{"formula": "Al2SnO4", "sg": "Ama2", "case": "T/K = 300", "xc": "r2SCAN meta-GGA", "κph ∥ a [W/m·K]": 5.3, "lattice contribution to the b-axis thermal conductivity [W/m·K]": 5.4, "lattice thermal conductivity κl in the c direction [W/m·K]": 5.4}
{"formula": "ordered In0.25Ga0.75N", "sg": "P3m1", "case": "T/K = 300", "xc": "r2SCAN meta-GGA", "phonon thermal conductivity (κph) [W/m·K]": 85, "isotopically pure lattice thermal conductivity [W/m·K]": 95, "κ_lat (grain size 100 nm) [W/m·K]": 30, "lattice thermal diffusivity αL [mm²/s]": 35, "volumetric heat capacity at constant volume [MJ/(m³ K)]": 2.43, "heat-capacity-weighted anharmonic phonon linewidth as a percentage of frequency": 0.29, "measured": "In0.25Ga0.75N (alloy, P63mc): thermal conductivity 2.8 W/(m K) (film, 608 nm, 295 K, time-domain thermoreflectance)"}
{"formula": "Ni3Sn-type Ti3In", "case": "T/K = 600", "xc": "r2SCAN meta-GGA", "remark": "metallic, and in good metals electrons carry most of the heat; by r2SCAN, their part is 10 W/(m K) at 300 K; the lattice part leaves out scattering by electrons, so may be too high", "phonon thermal conductivity (κph) [W/m·K]": 4.5, "isotopically pure lattice thermal conductivity [W/m·K]": 4.6, "κ_lat (grain size 100 nm) [W/m·K]": 3.7, "lattice thermal diffusivity αL [mm²/s]": 2.0, "volumetric heat capacity at constant volume [MJ/(m³ K)]": 2.27, "heat-capacity-weighted anharmonic phonon linewidth as a percentage of frequency": 1.5}
{"formula": "molybdenum monophosphide", "sg": "P-6m2", "case": "T/K = 600", "xc": "r2SCAN meta-GGA", "remark": "metallic, and in good metals electrons carry most of the heat; by r2SCAN, their part is 66 W/(m K) at 300 K; the lattice part leaves out scattering by electrons, so may be too high", "phonon thermal conductivity (κph) [W/m·K]": 24, "isotopically pure lattice thermal conductivity [W/m·K]": 25, "κ_lat (grain size 100 nm) [W/m·K]": 15, "lattice thermal diffusivity αL [mm²/s]": 8.6, "volumetric heat capacity at constant volume [MJ/(m³ K)]": 2.75, "heat-capacity-weighted anharmonic phonon linewidth as a percentage of frequency": 0.76}
{"formula": "MnCu7", "sg": "Fm-3m", "case": "at 600 K", "xc": "r2SCAN meta-GGA", "remark": "metallic, and in good metals electrons carry most of the heat; by PBEsol, their part is 86 W/(m K) at 300 K; the lattice part leaves out scattering by electrons, so may be too high", "phonon thermal conductivity (κph) [W/m·K]": 3.3, "isotopically pure lattice thermal conductivity [W/m·K]": 3.3, "κ_lat (grain size 100 nm) [W/m·K]": 3.1, "lattice thermal diffusivity αL [mm²/s]": 0.96, "volumetric heat capacity at constant volume [MJ/(m³ K)]": 3.43, "heat-capacity-weighted anharmonic phonon linewidth as a percentage of frequency": 4.0}
{"formula": "Cu2CdSiSeS3", "sg": "Cm", "case": "at 600 K", "xc": "r2SCAN meta-GGA", "phonon thermal conductivity (κph) [W/m·K]": 1.8, "isotopically pure lattice thermal conductivity [W/m·K]": 1.8, "κ_lat (grain size 100 nm) [W/m·K]": 1.1, "lattice thermal diffusivity αL [mm²/s]": 0.89, "volumetric heat capacity at constant volume [MJ/(m³ K)]": 2.03, "heat-capacity-weighted anharmonic phonon linewidth as a percentage of frequency": 7.7}
{"formula": "LaAl(BO3)2", "sg": "R-3", "case": "at 300 K", "xc": "r2SCAN meta-GGA", "phonon thermal conductivity (κph) [W/m·K]": 5.5, "isotopically pure lattice thermal conductivity [W/m·K]": 5.5, "κ_lat (grain size 100 nm) [W/m·K]": 4.2, "lattice thermal diffusivity αL [mm²/s]": 2.3, "volumetric heat capacity at constant volume [MJ/(m³ K)]": 2.43, "heat-capacity-weighted anharmonic phonon linewidth as a percentage of frequency": 2.4}
{"formula": "SrFe2(P2O7)2", "sg": "P-1", "case": "T/K = 600", "xc": "r2SCAN+U", "κph ∥ a [W/m·K]": 1.7, "lattice contribution to the b-axis thermal conductivity [W/m·K]": 1.9, "lattice thermal conductivity κl in the c direction [W/m·K]": 1.4}
{"formula": "BaCu2V2O8", "sg": "I-42d", "case": "at 600 K", "xc": "r2SCAN meta-GGA", "phonon thermal conductivity (κph) [W/m·K]": 1.3, "isotopically pure lattice thermal conductivity [W/m·K]": 1.3, "κ_lat (grain size 100 nm) [W/m·K]": 1.2, "lattice thermal diffusivity αL [mm²/s]": 0.43, "volumetric heat capacity at constant volume [MJ/(m³ K)]": 2.97, "heat-capacity-weighted anharmonic phonon linewidth as a percentage of frequency": 5.4}
{"formula": "Cu2WO5", "sg": "C2/m", "case": "at 300 K", "xc": "r2SCAN meta-GGA", "phonon thermal conductivity (κph) [W/m·K]": 1.6, "isotopically pure lattice thermal conductivity [W/m·K]": 1.6, "κ_lat (grain size 100 nm) [W/m·K]": 1.4, "lattice thermal diffusivity αL [mm²/s]": 0.67, "volumetric heat capacity at constant volume [MJ/(m³ K)]": 2.38, "heat-capacity-weighted anharmonic phonon linewidth as a percentage of frequency": 6.3}
{"formula": "FeGa", "sg": "R-3m", "case": "T/K = 600", "xc": "r2SCAN meta-GGA", "remark": "metallic, and in good metals electrons carry most of the heat; the lattice part leaves out scattering by electrons, so may be too high", "κph ∥ a [W/m·K]": 1.4, "lattice contribution to the b-axis thermal conductivity [W/m·K]": 1.4, "lattice thermal conductivity κl in the c direction [W/m·K]": 1.7}
{"formula": "Sr2ZnBiAs", "sg": "Cmc21", "case": "T/K = 600", "xc": "r2SCAN+rVV10", "phonon thermal conductivity (κph) [W/m·K]": 0.75, "isotopically pure lattice thermal conductivity [W/m·K]": 0.75, "κ_lat (grain size 100 nm) [W/m·K]": 0.63, "lattice thermal diffusivity αL [mm²/s]": 0.55, "volumetric heat capacity at constant volume [MJ/(m³ K)]": 1.35, "heat-capacity-weighted anharmonic phonon linewidth as a percentage of frequency": 4.4}
{"formula": "Ca2LaRuO6", "sg": "P-1", "case": "at 600 K", "xc": "r2SCAN meta-GGA", "κph ∥ a [W/m·K]": 1.6, "lattice contribution to the b-axis thermal conductivity [W/m·K]": 1.5, "lattice thermal conductivity κl in the c direction [W/m·K]": 1.7}
{"formula": "Zn3TeS2", "sg": "Cc", "case": "at 600 K", "xc": "r2SCAN meta-GGA", "κph ∥ a [W/m·K]": 6.2, "lattice contribution to the b-axis thermal conductivity [W/m·K]": 5.4, "lattice thermal conductivity κl in the c direction [W/m·K]": 6.0}
{"formula": "monoclinic lutetium nickelate", "case": "T/K = 300", "xc": "r2SCAN+U", "κph ∥ a [W/m·K]": 5.7, "lattice contribution to the b-axis thermal conductivity [W/m·K]": 6.8, "lattice thermal conductivity κl in the c direction [W/m·K]": 5.9}
{"formula": "CuCoAlSe4", "sg": "P4122", "case": "at 600 K", "xc": "r2SCAN meta-GGA", "remark": "metallic, and in good metals electrons carry most of the heat; the lattice part leaves out scattering by electrons, so may be too high", "phonon thermal conductivity (κph) [W/m·K]": 3.7, "isotopically pure lattice thermal conductivity [W/m·K]": 3.8, "κ_lat (grain size 100 nm) [W/m·K]": 2.4, "lattice thermal diffusivity αL [mm²/s]": 1.7, "volumetric heat capacity at constant volume [MJ/(m³ K)]": 2.14, "heat-capacity-weighted anharmonic phonon linewidth as a percentage of frequency": 2.6}
{"formula": "Rb2AgSb", "sg": "Cmcm", "case": "T/K = 300", "xc": "r2SCAN+rVV10", "phonon thermal conductivity (κph) [W/m·K]": 0.78, "isotopically pure lattice thermal conductivity [W/m·K]": 0.78, "κ_lat (grain size 100 nm) [W/m·K]": 0.64, "lattice thermal diffusivity αL [mm²/s]": 0.70, "volumetric heat capacity at constant volume [MJ/(m³ K)]": 1.11, "heat-capacity-weighted anharmonic phonon linewidth as a percentage of frequency": 6.2}
{"formula": "SrThP2S8", "sg": "P42/mbc", "case": "T/K = 600", "xc": "r2SCAN+rVV10", "κph ∥ a [W/m·K]": 0.80, "lattice contribution to the b-axis thermal conductivity [W/m·K]": 0.80, "lattice thermal conductivity κl in the c direction [W/m·K]": 1.2}
{"formula": "CaNi2O3(O2)", "sg": "Pmmn", "case": "T/K = 600", "xc": "r2SCAN+U", "phonon thermal conductivity (κph) [W/m·K]": 4.4, "isotopically pure lattice thermal conductivity [W/m·K]": 4.5, "κ_lat (grain size 100 nm) [W/m·K]": 3.3, "lattice thermal diffusivity αL [mm²/s]": 1.5, "volumetric heat capacity at constant volume [MJ/(m³ K)]": 2.98, "heat-capacity-weighted anharmonic phonon linewidth as a percentage of frequency": 5.5}
{"formula": "GeSb4S7", "sg": "P21/m", "case": "T/K = 300", "xc": "r2SCAN+rVV10", "phonon thermal conductivity (κph) [W/m·K]": 1.4, "isotopically pure lattice thermal conductivity [W/m·K]": 1.4, "κ_lat (grain size 100 nm) [W/m·K]": 1.2, "lattice thermal diffusivity αL [mm²/s]": 0.88, "volumetric heat capacity at constant volume [MJ/(m³ K)]": 1.59, "heat-capacity-weighted anharmonic phonon linewidth as a percentage of frequency": 5.9}
{"formula": "KSmSe2", "sg": "R-3m", "case": "at 300 K", "xc": "r2SCAN+rVV10", "phonon thermal conductivity (κph) [W/m·K]": 4.1, "isotopically pure lattice thermal conductivity [W/m·K]": 4.3, "κ_lat (grain size 100 nm) [W/m·K]": 3.2, "lattice thermal diffusivity αL [mm²/s]": 3.0, "volumetric heat capacity at constant volume [MJ/(m³ K)]": 1.35, "heat-capacity-weighted anharmonic phonon linewidth as a percentage of frequency": 1.1}
{"formula": "Rh2UO6", "sg": "P42/mnm", "case": "T/K = 600", "xc": "r2SCAN meta-GGA", "κph ∥ a [W/m·K]": 9.3, "lattice contribution to the b-axis thermal conductivity [W/m·K]": 9.3, "lattice thermal conductivity κl in the c direction [W/m·K]": 10}
{"formula": "CaCl2-type platinic oxide", "case": "T/K = 600", "xc": "r2SCAN meta-GGA", "κph ∥ a [W/m·K]": 40, "lattice contribution to the b-axis thermal conductivity [W/m·K]": 38, "lattice thermal conductivity κl in the c direction [W/m·K]": 82}
{"formula": "CaGeSiO5", "sg": "C2/c", "case": "at 600 K", "xc": "r2SCAN meta-GGA", "κph ∥ a [W/m·K]": 3.5, "lattice contribution to the b-axis thermal conductivity [W/m·K]": 4.1, "lattice thermal conductivity κl in the c direction [W/m·K]": 3.6}
{"formula": "Mg2Mn2Ta2O9", "sg": "P-3c1", "case": "T/K = 300", "xc": "r2SCAN+U", "κph ∥ a [W/m·K]": 5.4, "lattice contribution to the b-axis thermal conductivity [W/m·K]": 5.4, "lattice thermal conductivity κl in the c direction [W/m·K]": 5.7}
{"formula": "zinc antimonite", "sg": "P42/mbc", "case": "T/K = 300", "xc": "r2SCAN meta-GGA", "phonon thermal conductivity (κph) [W/m·K]": 2.0, "isotopically pure lattice thermal conductivity [W/m·K]": 2.0, "κ_lat (grain size 100 nm) [W/m·K]": 1.7, "lattice thermal diffusivity αL [mm²/s]": 0.93, "volumetric heat capacity at constant volume [MJ/(m³ K)]": 2.15, "heat-capacity-weighted anharmonic phonon linewidth as a percentage of frequency": 3.3}
{"formula": "LaSiF7", "sg": "P21/c", "case": "T/K = 300", "xc": "r2SCAN meta-GGA", "phonon thermal conductivity (κph) [W/m·K]": 1.7, "isotopically pure lattice thermal conductivity [W/m·K]": 1.7, "κ_lat (grain size 100 nm) [W/m·K]": 1.4, "lattice thermal diffusivity αL [mm²/s]": 0.70, "volumetric heat capacity at constant volume [MJ/(m³ K)]": 2.39, "heat-capacity-weighted anharmonic phonon linewidth as a percentage of frequency": 3.8}
{"formula": "Zr2TiNi4Sb4", "sg": "I-42m", "case": "at 300 K", "xc": "r2SCAN meta-GGA", "phonon thermal conductivity (κph) [W/m·K]": 8.1, "isotopically pure lattice thermal conductivity [W/m·K]": 8.2, "κ_lat (grain size 100 nm) [W/m·K]": 4.6, "lattice thermal diffusivity αL [mm²/s]": 4.1, "volumetric heat capacity at constant volume [MJ/(m³ K)]": 1.98, "heat-capacity-weighted anharmonic phonon linewidth as a percentage of frequency": 0.61}
{"formula": "β-erbium pyrosilicate", "case": "T/K = 600", "xc": "r2SCAN meta-GGA", "κph ∥ a [W/m·K]": 5.1, "lattice contribution to the b-axis thermal conductivity [W/m·K]": 3.0, "lattice thermal conductivity κl in the c direction [W/m·K]": 3.9}
{"formula": "Y2Ti2O5Se2", "sg": "I4/mmm", "case": "T/K = 600", "xc": "r2SCAN meta-GGA", "phonon thermal conductivity (κph) [W/m·K]": 3.0, "isotopically pure lattice thermal conductivity [W/m·K]": 3.1, "κ_lat (grain size 100 nm) [W/m·K]": 2.7, "lattice thermal diffusivity αL [mm²/s]": 1.2, "volumetric heat capacity at constant volume [MJ/(m³ K)]": 2.48, "heat-capacity-weighted anharmonic phonon linewidth as a percentage of frequency": 7.6}
{"formula": "Cd2Sn2Sb3P", "sg": "C2", "case": "at 300 K", "xc": "r2SCAN+rVV10", "κph ∥ a [W/m·K]": 4.3, "lattice contribution to the b-axis thermal conductivity [W/m·K]": 4.5, "lattice thermal conductivity κl in the c direction [W/m·K]": 4.3}
{"formula": "Ag2FeInO4", "sg": "P-3m1", "case": "T/K = 600", "xc": "r2SCAN+U", "phonon thermal conductivity (κph) [W/m·K]": 6.8, "isotopically pure lattice thermal conductivity [W/m·K]": 6.8, "κ_lat (grain size 100 nm) [W/m·K]": 4.9, "lattice thermal diffusivity αL [mm²/s]": 2.4, "volumetric heat capacity at constant volume [MJ/(m³ K)]": 2.88, "heat-capacity-weighted anharmonic phonon linewidth as a percentage of frequency": 6.9}